Calculated properties

* Rb2HgSe [Fm-3m], on the lattice of Cs2HgSe: DFT-HSE06 calculated band gap 2.45 eV
* KMgSbCl6 [P312, no. 149]: DFT-HSE06 calculated band gap 4.28 eV
* Gd0.25Dy0.75VO3 [Pnma, no. 62], disordered solid solution: DFT-HSE06 (remark: 4f levels left out) calculated band gap 2.41 eV
* InGa3N4 [R3m]: DFT (LDA) calculated band gap 0.66 eV; vs experiment: InGa3N4 (alloy, P63mc): band gap = 2.55 eV (film, 105 nm, 295 K, optical transmission)